Calculated properties

sulvanite-type copper vanadium selenide, at 600 kelvin by DFT-r2SCAN → frequency below which heat is carried in 100 nm grains (50%) 45 cm-1, frequency below which heat is carried in 100 nm grains (90%) 78 cm-1
monoclinic MgCd₂Zn₄O₇ (Cm), (001) in-plane biaxial strain of -0.5% by DFT-r2SCAN → lowest optical phonon at the zone centre (negative if imaginary) 66.34 cm⁻¹
CaNbGe (P4/nmm) by DFT-r2SCAN → shear modulus 37.4 GPa, Young's modulus 93.7 GPa, Poisson ratio 0.25, density 5.16 g/cm³, hydrostatic bulk modulus 63.3 GPa, universal anisotropy index 2.2
tetragonal BaIr₂Sn₂ (100) (P4/nmm), 6.8 Å slab by optB88-vdW (remark: doubtful: it includes the strain energy of another functional's geometry) → surface energy 0.86 J/m2
cubic Sc₄PN₃ (Pm-3m) by HISS → calculated band gap 0.28 eV
Ge4TeSe3 (R3m) by r2SCAN+rVV10 → highest mode slope -8.3 cm-1/GPa, highest mode Gruneisen parameter -1.43, least Gruneisen parameter of modes from 50 cm-1 -1.7, bulk modulus 32 GPa; vs experiment: Ge4TeSe3 (alloy, P63mc): bulk modulus = 20 GPa (synchrotron powder XRD in a diamond anvil cell)
tetragonal BaMgIn₃ (I-4m2), (001) in-plane biaxial strain of -1% by SevenNet-0 (machine-learned potential) → lowest optical phonon at the zone centre (negative if imaginary) 27.27 cm⁻¹
rhombohedral Nb₈Rh (R-3) by DFT-r2SCAN → net moment 0.00 μB/atom
trigonal ScTi₃Sn₂C₂ (P3m1) by DFT-r2SCAN → states at the Fermi level 0.38 per eV per atom
4H-elemental silver (P6₃/mmc), (0001) in-plane biaxial strain of -1% by r2SCAN-L → density of states within about 0.2 eV of the Fermi level 0.279 states/eV per atom, mean Fermi velocity 13.75 10⁵ m/s, mean in-plane stress, positive in tension -1.735 GPa
monoclinic Zn₂Si₂SbAs₃ (C2), missing arsenic atom, 4c position, (x, y, z) = (0.25, 0.27, 0.74) by DFT-HSE06 (remark: further charges may be stable) → transition level above valence band (+1/-1) 0.51 eV, transition level below conduction band (+1/-1) 0.87 eV, transition level above valence band (-1/-2) 1.12 eV, transition level below conduction band (-1/-2) 0.26 eV
hexagonal Cu₃Ta₇O₁₉ (P6₃/m) by r2SCAN+U, harmonic → lowest optical phonon at Γ (negative if imaginary) by r2SCAN+U -5 cm⁻¹, lowest phonon among the waves that double the cell (negative if imaginary) by r2SCAN+U -5 cm⁻¹, most imaginary phonon (negative, or 0 if there is none) by r2SCAN+U -26 cm⁻¹